{"formula": "copper cobalt palladium oxide (CuCoPdO4)", "sg": "No. 74", "xc": "r2SCAN+U", "vibrational entropy (50 K) [J/(mol K)]": 5.6, "vibrational entropy (100 K) [J/(mol K)]": 24.5, "vibrational entropy (200 K) [J/(mol K)]": 71.4, "vibrational entropy (298 K) [J/(mol K)]": 116.9, "vibrational entropy (600 K) [J/(mol K)]": 219.1, "vibrational entropy (1000 K) [J/(mol K)]": 303.8}
{"formula": "zirconium sulfide (ZrS2)", "sg": "No. 166", "xc": "r2SCAN+rVV10", "vibrational entropy (50 K) [J/(mol K)]": 9.0, "vibrational entropy (100 K) [J/(mol K)]": 25.8, "vibrational entropy (200 K) [J/(mol K)]": 60.0, "vibrational entropy (298 K) [J/(mol K)]": 85.5, "vibrational entropy (600 K) [J/(mol K)]": 135.0, "vibrational entropy (1000 K) [J/(mol K)]": 172.5, "measured": "ZrS2 (P-3m1): standard entropy 18.7 cal/(mol K) (298 K)"}
{"formula": "Mg6NiMnO8", "sg": "P4/mmm", "xc": "r2SCAN+U", "vibrational entropy (50 K) [J/(mol K)]": 3, "vibrational entropy (100 K) [J/(mol K)]": 32, "vibrational entropy (200 K) [J/(mol K)]": 139, "vibrational entropy (298 K) [J/(mol K)]": 246, "vibrational entropy (600 K) [J/(mol K)]": 488, "vibrational entropy (1000 K) [J/(mol K)]": 682}
{"formula": "thallium palladium oxide (TlPd3O4)", "sg": "No. 225", "xc": "r2SCAN", "vibrational entropy (50 K) [J/(mol K)]": 27.2, "vibrational entropy (100 K) [J/(mol K)]": 64.8, "vibrational entropy (200 K) [J/(mol K)]": 132.8, "vibrational entropy (298 K) [J/(mol K)]": 188.8, "vibrational entropy (600 K) [J/(mol K)]": 308.8, "vibrational entropy (1000 K) [J/(mol K)]": 406.4}
{"formula": "Cu1 O6 Ru1 Te1", "sg": "No. 15", "xc": "r2SCAN", "vibrational entropy (50 K) [J/(mol K)]": 12.6, "vibrational entropy (100 K) [J/(mol K)]": 43.2, "vibrational entropy (200 K) [J/(mol K)]": 111.6, "vibrational entropy (298 K) [J/(mol K)]": 172.8, "vibrational entropy (600 K) [J/(mol K)]": 306.9, "vibrational entropy (1000 K) [J/(mol K)]": 416.7}
{"formula": "Sr2Ag2TeSeF2", "sg": "P4mm", "xc": "r2SCAN", "vibrational entropy (50 K) [J/(mol K)]": 52.8, "vibrational entropy (100 K) [J/(mol K)]": 132.8, "vibrational entropy (200 K) [J/(mol K)]": 248.0, "vibrational entropy (298 K) [J/(mol K)]": 322.4, "vibrational entropy (600 K) [J/(mol K)]": 458.4, "vibrational entropy (1000 K) [J/(mol K)]": 559.2}
{"formula": "barylite-2O BaBe2Si2O7", "xc": "r2SCAN", "vibrational entropy (50 K) [J/(mol K)]": 12, "vibrational entropy (100 K) [J/(mol K)]": 42, "vibrational entropy (200 K) [J/(mol K)]": 109, "vibrational entropy (298 K) [J/(mol K)]": 172, "vibrational entropy (600 K) [J/(mol K)]": 326, "vibrational entropy (1000 K) [J/(mol K)]": 464}
{"formula": "matlockite-type BaIF", "sg": "No. 129", "xc": "r2SCAN+rVV10", "vibrational entropy (50 K) [J/(mol K)]": 21.6, "vibrational entropy (100 K) [J/(mol K)]": 53.1, "vibrational entropy (200 K) [J/(mol K)]": 96.9, "vibrational entropy (298 K) [J/(mol K)]": 125.1, "vibrational entropy (600 K) [J/(mol K)]": 176.1, "vibrational entropy (1000 K) [J/(mol K)]": 214.2}
{"formula": "CaMnOS", "sg": "Cmc21", "xc": "r2SCAN", "vibrational entropy (50 K) [J/(mol K)]": 7.6, "vibrational entropy (100 K) [J/(mol K)]": 28.8, "vibrational entropy (200 K) [J/(mol K)]": 71.2, "vibrational entropy (298 K) [J/(mol K)]": 104.0, "vibrational entropy (600 K) [J/(mol K)]": 168.4, "vibrational entropy (1000 K) [J/(mol K)]": 218.4}
{"formula": "Cd2 O12 Rb2 S3", "sg": "No. 198", "xc": "r2SCAN", "vibrational entropy (50 K) [J/(mol K)]": 80, "vibrational entropy (100 K) [J/(mol K)]": 192, "vibrational entropy (200 K) [J/(mol K)]": 355, "vibrational entropy (298 K) [J/(mol K)]": 477, "vibrational entropy (600 K) [J/(mol K)]": 737, "vibrational entropy (1000 K) [J/(mol K)]": 960}
{"formula": "F2 H1 Li1", "sg": "No. 166", "xc": "r2SCAN", "vibrational entropy (50 K) [J/(mol K)]": 2.8, "vibrational entropy (100 K) [J/(mol K)]": 14.8, "vibrational entropy (200 K) [J/(mol K)]": 42.8, "vibrational entropy (298 K) [J/(mol K)]": 66.0, "vibrational entropy (600 K) [J/(mol K)]": 117.6, "vibrational entropy (1000 K) [J/(mol K)]": 162.4, "measured": "standard entropy 71.12 J/(mol K) (298.15 K, National Bureau of Standards evaluation of calorimetric data)"}
{"formula": "Cr1 Ge2 La6 S14", "sg": "No. 1", "xc": "r2SCAN", "vibrational entropy (50 K) [J/(mol K)]": 74, "vibrational entropy (100 K) [J/(mol K)]": 237, "vibrational entropy (200 K) [J/(mol K)]": 522, "vibrational entropy (298 K) [J/(mol K)]": 722, "vibrational entropy (600 K) [J/(mol K)]": 1106, "vibrational entropy (1000 K) [J/(mol K)]": 1394}
{"formula": "ytterbium bromide (YbBr2)", "sg": "No. 61", "xc": "r2SCAN+rVV10", "vibrational entropy (50 K) [J/(mol K)]": 27.3, "vibrational entropy (100 K) [J/(mol K)]": 64.5, "vibrational entropy (200 K) [J/(mol K)]": 111.6, "vibrational entropy (298 K) [J/(mol K)]": 140.4, "vibrational entropy (600 K) [J/(mol K)]": 192.3, "vibrational entropy (1000 K) [J/(mol K)]": 230.4}
{"formula": "Ag5 O4 P1 Se1", "sg": "No. 129", "xc": "r2SCAN", "vibrational entropy (50 K) [J/(mol K)]": 65, "vibrational entropy (100 K) [J/(mol K)]": 152, "vibrational entropy (200 K) [J/(mol K)]": 276, "vibrational entropy (298 K) [J/(mol K)]": 361, "vibrational entropy (600 K) [J/(mol K)]": 530, "vibrational entropy (1000 K) [J/(mol K)]": 664}
{"formula": "Co-Ga compound CoGa3", "sg": "No. 136", "xc": "r2SCAN", "vibrational entropy (50 K) [J/(mol K)]": 18.0, "vibrational entropy (100 K) [J/(mol K)]": 51.2, "vibrational entropy (200 K) [J/(mol K)]": 104.0, "vibrational entropy (298 K) [J/(mol K)]": 140.4, "vibrational entropy (600 K) [J/(mol K)]": 207.6, "vibrational entropy (1000 K) [J/(mol K)]": 258.0}
{"formula": "Li-Nd-Sn compound LiNdSn", "sg": "No. 186", "xc": "r2SCAN", "vibrational entropy (50 K) [J/(mol K)]": 15.9, "vibrational entropy (100 K) [J/(mol K)]": 43.5, "vibrational entropy (200 K) [J/(mol K)]": 82.8, "vibrational entropy (298 K) [J/(mol K)]": 109.5, "vibrational entropy (600 K) [J/(mol K)]": 159.6, "vibrational entropy (1000 K) [J/(mol K)]": 197.4}
{"formula": "Ba2ZnSi2S7", "sg": "C2/c", "xc": "r2SCAN+rVV10", "vibrational entropy (50 K) [J/(mol K)]": 44, "vibrational entropy (100 K) [J/(mol K)]": 126, "vibrational entropy (200 K) [J/(mol K)]": 260, "vibrational entropy (298 K) [J/(mol K)]": 359, "vibrational entropy (600 K) [J/(mol K)]": 553, "vibrational entropy (1000 K) [J/(mol K)]": 702}
{"formula": "Ba2 I1 N2", "sg": "No. 15", "xc": "r2SCAN+rVV10", "vibrational entropy (50 K) [J/(mol K)]": 30.0, "vibrational entropy (100 K) [J/(mol K)]": 73.5, "vibrational entropy (200 K) [J/(mol K)]": 134.5, "vibrational entropy (298 K) [J/(mol K)]": 176.0, "vibrational entropy (600 K) [J/(mol K)]": 256.0, "vibrational entropy (1000 K) [J/(mol K)]": 317.5}
{"formula": "zinc iridium selenide (ZnIr2Se4)", "sg": "No. 227", "xc": "r2SCAN", "vibrational entropy (50 K) [J/(mol K)]": 18.9, "vibrational entropy (100 K) [J/(mol K)]": 69.3, "vibrational entropy (200 K) [J/(mol K)]": 161.0, "vibrational entropy (298 K) [J/(mol K)]": 224.0, "vibrational entropy (600 K) [J/(mol K)]": 341.6, "vibrational entropy (1000 K) [J/(mol K)]": 429.8}
{"formula": "B2 Ca3 N4", "sg": "No. 58", "xc": "r2SCAN", "vibrational entropy (50 K) [J/(mol K)]": 9.0, "vibrational entropy (100 K) [J/(mol K)]": 41.4, "vibrational entropy (200 K) [J/(mol K)]": 113.4, "vibrational entropy (298 K) [J/(mol K)]": 172.8, "vibrational entropy (600 K) [J/(mol K)]": 298.8, "vibrational entropy (1000 K) [J/(mol K)]": 402.3}
{"formula": "In5S5Br", "sg": "Pmn21", "xc": "r2SCAN", "vibrational entropy (50 K) [J/(mol K)]": 73, "vibrational entropy (100 K) [J/(mol K)]": 169, "vibrational entropy (200 K) [J/(mol K)]": 317, "vibrational entropy (298 K) [J/(mol K)]": 417, "vibrational entropy (600 K) [J/(mol K)]": 602, "vibrational entropy (1000 K) [J/(mol K)]": 740}
{"formula": "orthorhombic Ca2Si", "sg": "No. 62", "xc": "r2SCAN", "vibrational entropy (50 K) [J/(mol K)]": 8.1, "vibrational entropy (100 K) [J/(mol K)]": 30.3, "vibrational entropy (200 K) [J/(mol K)]": 69.9, "vibrational entropy (298 K) [J/(mol K)]": 96.9, "vibrational entropy (600 K) [J/(mol K)]": 147.6, "vibrational entropy (1000 K) [J/(mol K)]": 185.4}
{"formula": "Zr5Al3N", "sg": "P63/mcm", "xc": "r2SCAN", "vibrational entropy (50 K) [J/(mol K)]": 21.6, "vibrational entropy (100 K) [J/(mol K)]": 74.7, "vibrational entropy (200 K) [J/(mol K)]": 177.3, "vibrational entropy (298 K) [J/(mol K)]": 252.9, "vibrational entropy (600 K) [J/(mol K)]": 400.5, "vibrational entropy (1000 K) [J/(mol K)]": 513.0}
{"formula": "tantalum aluminum carbide (Ta3Al2C)", "sg": "No. 213", "xc": "r2SCAN", "vibrational entropy (50 K) [J/(mol K)]": 9.6, "vibrational entropy (100 K) [J/(mol K)]": 41.4, "vibrational entropy (200 K) [J/(mol K)]": 103.2, "vibrational entropy (298 K) [J/(mol K)]": 150.0, "vibrational entropy (600 K) [J/(mol K)]": 244.8, "vibrational entropy (1000 K) [J/(mol K)]": 318.6}
{"formula": "CaAl2SiO4(OH)4", "sg": "I41/a", "xc": "r2SCAN", "vibrational entropy (50 K) [J/(mol K)]": 5, "vibrational entropy (100 K) [J/(mol K)]": 29, "vibrational entropy (200 K) [J/(mol K)]": 104, "vibrational entropy (298 K) [J/(mol K)]": 182, "vibrational entropy (600 K) [J/(mol K)]": 378, "vibrational entropy (1000 K) [J/(mol K)]": 550}
{"formula": "Cu3Au-type TiIr3", "xc": "r2SCAN", "vibrational entropy (50 K) [J/(mol K)]": 9.2, "vibrational entropy (100 K) [J/(mol K)]": 40.4, "vibrational entropy (200 K) [J/(mol K)]": 94.4, "vibrational entropy (298 K) [J/(mol K)]": 131.2, "vibrational entropy (600 K) [J/(mol K)]": 198.8, "vibrational entropy (1000 K) [J/(mol K)]": 249.2}
{"formula": "BaSr5S6", "sg": "C2/m", "xc": "r2SCAN+rVV10", "vibrational entropy (50 K) [J/(mol K)]": 41, "vibrational entropy (100 K) [J/(mol K)]": 140, "vibrational entropy (200 K) [J/(mol K)]": 305, "vibrational entropy (298 K) [J/(mol K)]": 414, "vibrational entropy (600 K) [J/(mol K)]": 618, "vibrational entropy (1000 K) [J/(mol K)]": 769}
{"formula": "orthorhombic LaGaO3", "sg": "No. 62", "xc": "r2SCAN", "vibrational entropy (50 K) [J/(mol K)]": 7.0, "vibrational entropy (100 K) [J/(mol K)]": 27.0, "vibrational entropy (200 K) [J/(mol K)]": 71.0, "vibrational entropy (298 K) [J/(mol K)]": 108.0, "vibrational entropy (600 K) [J/(mol K)]": 185.0, "vibrational entropy (1000 K) [J/(mol K)]": 246.5}
{"formula": "Ca5(PO4)3F", "sg": "P63/m", "xc": "r2SCAN", "vibrational entropy (50 K) [J/(mol K)]": 23, "vibrational entropy (100 K) [J/(mol K)]": 97, "vibrational entropy (200 K) [J/(mol K)]": 254, "vibrational entropy (298 K) [J/(mol K)]": 386, "vibrational entropy (600 K) [J/(mol K)]": 680, "vibrational entropy (1000 K) [J/(mol K)]": 928, "measured": "standard entropy 387.9 J/(mol K) (298.15 K, evaluated compilation)"}
{"formula": "Ge1 Li2 Mg1 O4", "sg": "No. 31", "xc": "r2SCAN", "vibrational entropy (50 K) [J/(mol K)]": 4.0, "vibrational entropy (100 K) [J/(mol K)]": 20.8, "vibrational entropy (200 K) [J/(mol K)]": 68.8, "vibrational entropy (298 K) [J/(mol K)]": 117.6, "vibrational entropy (600 K) [J/(mol K)]": 232.0, "vibrational entropy (1000 K) [J/(mol K)]": 328.0}
{"formula": "Heusler Ni2ZrIn", "sg": "Fm-3m", "xc": "r2SCAN", "vibrational entropy (50 K) [J/(mol K)]": 15.6, "vibrational entropy (100 K) [J/(mol K)]": 52.4, "vibrational entropy (200 K) [J/(mol K)]": 109.6, "vibrational entropy (298 K) [J/(mol K)]": 146.8, "vibrational entropy (600 K) [J/(mol K)]": 214.8, "vibrational entropy (1000 K) [J/(mol K)]": 265.6}
{"formula": "FeVO4·H2O", "sg": "No. 2", "xc": "r2SCAN+U", "vibrational entropy (50 K) [J/(mol K)]": 7.2, "vibrational entropy (100 K) [J/(mol K)]": 32.4, "vibrational entropy (200 K) [J/(mol K)]": 91.8, "vibrational entropy (298 K) [J/(mol K)]": 144.0, "vibrational entropy (600 K) [J/(mol K)]": 261.0, "vibrational entropy (1000 K) [J/(mol K)]": 359.1}